[r2SCAN+rVV10] TlAg2CdCl8 (P2/m): magnitude of the Ag spin magnetic moment with spin-orbit coupling = 0.19 Bohr magnetons
[r2SCAN+U] orthorhombic MnO6Pt3 (Cmmm, no. 65): elastic modulus c44 = 37.0 GPa, elastic modulus c55 = 62.9 GPa, elastic modulus c66 = 120 GPa
[r2SCAN+rVV10 with HSE06 band edges] Cu2MgSiTe3S (Cm), Te vacancy, site 2a at 0.63 0 0.2 (remark: further charges may be stable): zero-phonon line for electron capture in charge state +2 = 1.47 eV, relaxation energy for electron capture in charge state +2 = 0.54 eV, avg. phonon energy (e⁻ capture at q = +2) = 13 meV, Huang–Rhys factor (lower bound) for electron capture in the +2 charge state = 40.1, classical nonradiative multiphonon (NMP) barrier for electron capture in charge state +2 = 0.40 eV, luminescence peak if a centre of charge +2 captures an electron radiatively = 0.93 eV
[r2SCAN with HSE06 band edges] monoclinic ordered In0.25Ga0.75N (Cm, no. 8), C-for-N substitution, site 2a at 0.69 0 0.69, in equilibrium with the phases into which the crystal would decompose (remark: further charges may be stable): formation energy in the 0 charge state with the Fermi level at the valence band maximum = 3.40 eV, formation energy in the -1 charge state with the Fermi level at the valence band maximum = 4.00 eV
[r2SCAN+U] triclinic AsMnO2 (P-1, no. 2): DOS(EF) = 0.28 per eV per atom
[r2SCAN] tetragonal AsAuHgPd4 (P4/mmm, no. 123): formation energy from the elements = -0.3 eV/atom
[r2SCAN] tetragonal Au4ScY (P4/mmm, no. 123): principal EFG component Vzz at the Sc site = -0.64 ×10²¹ V/m², Sc-site field-gradient asymmetry parameter = 0.00, Sc quadrupolar coupling constant CQ (absolute value) = 3.43 MHz, highest NQR transition frequency for Sc = 0.735 MHz
[r2SCAN+rVV10] tetragonal Br4EuLi (I4_1/a, no. 88): mean Bader charge on lithium atoms = 0.90 e, mean Bader charge on europium atoms = 1.86 e, mean Bader charge on bromine atoms = -0.69 e
[r2SCAN+rVV10 shifted to the HSE06 gap] triclinic C17H12F3NO2 (P-1, no. 2): direct absorption edge (α = 1 μm⁻¹) = 3.92 eV, theoretical energy difference ΔE (absorption onset minus band gap) = 0.06 eV, direct absorption edge (α = 10 μm⁻¹) = 4.09 eV, direct optical absorption coefficient α at λ = 589 nm = 0.00 per μm, limiting efficiency of a 0.5-micrometre-thick solar cell based on the direct absorption spectrum = 0.1 %
[r2SCAN] rhombohedral Ag2Pt7Y3 (R-3m, no. 166): principal EFG component Vzz at the Ag site = -11.8 ×10²¹ V/m², Ag-site field-gradient asymmetry parameter = 0.00
[PBEsol+D3(BJ)+U] tetragonal Bi2ClO4Sm (P4/mmm, no. 123) (remark: doubtful: the cell isn't fully relaxed): electronic DOS in a window of about ±0.2 eV centered on the Fermi energy = 0.487 states/eV per atom, spin polarisation near the Fermi level = 100 %, largest single-site spin moment (m_max) = 5.020 Bohr magnetons
[r2SCAN] hexagonal Ca2Ge3Zn (P6_3/mmc, no. 194): formation energy from the elements = -0.6 eV/atom
[r2SCAN] hexagonal Ca4H14Mg3 (P-62m, no. 189): ΔE for H2 release = 0.79 eV per molecule, first-step weight loss due to H2 release = 2.45 %
[HSE06] alpha-OSn (P4/nmm, no. 129), F-for-O substitution paired with a K-for-Sn substitution: binding energy (positive means attraction) for Fermi level at the valence band maximum = 0.56 eV, binding energy (positive means attraction) for Fermi level in the middle of the gap = 0.56 eV, binding energy (positive means attraction) for Fermi level at the conduction band minimum = 0.56 eV, binding energy (positive means attraction) for neutral pair from neutral constituents = 1.18 eV
[r2SCAN] monoclinic Ag5Au5Cu2 (C2/m, no. 12): DOS(EF) = 0.24 per eV per atom
[r2SCAN] La3Ni4Al4 (I-43m): site-projected magnetic moment of La = 0.06 Bohr magnetons, site-projected magnetic moment of Ni = 0.25 Bohr magnetons
[r2SCAN] KAg(NO3)2 (C2/c): energy separation between the two highest valence bands = 0.00 eV
[r2SCAN+rVV10] Sr4Se3S (R-3m), at 600 K: Λ_median of heat-carrying phonons = 15 nm, thermal-conductivity-weighted median phonon group velocity = 2.2 km s⁻¹, median τ of heat-carrying phonons = 7.1 ps
[HSE06] BeGeN2 (Pmc21): theoretical minimum direct energy gap = 4.86 eV, theoretical electronic band gap Eg with SOC included = 4.86 eV, D_calc = 4.99 g/cc, energy relative to the most stable decomposition products = -152 meV atom⁻¹ [experiment: band gap 4.9 eV (powder, diffuse reflectance)]
[r2SCAN] TlCd(NO2)3 (R3): energy separation between the two highest valence bands = 0.00 eV
[HSE06] IrZn8, (100) film, about 8 Å thick ({110} on the underlying cubic axes): electronic DOS in a window of about ±0.2 eV centered on the Fermi energy = 0.260 states/eV per atom
[r2SCAN] monoclinic LiO6PtSr2 (P2_1/c, no. 14): mean Bader charge on lithium atoms = 0.91 e, mean Bader charge on strontium atoms = 1.65 e, mean Bader charge on platinum atoms = 2.08 e, mean Bader charge on oxygen atoms = -1.05 e
[r2SCAN] Y4In2O (I4/mmm): ωp = 1.43 eV, Fermi velocity vF (rms) = 3.61 ×10⁵ m/s, product of resistivity and mean free path = 91.5 ×10⁻¹⁶ Ω m², minimum plasma frequency = 1.39 eV, largest principal plasma frequency = 1.52 eV, ρ0λ along the best axis = 87.8 ×10⁻¹⁶ Ω m²
[TM] stibnite S3Sb2 (Pnma, no. 62): direction-averaged hole mass mh (harmonic mean) = 0.797 m0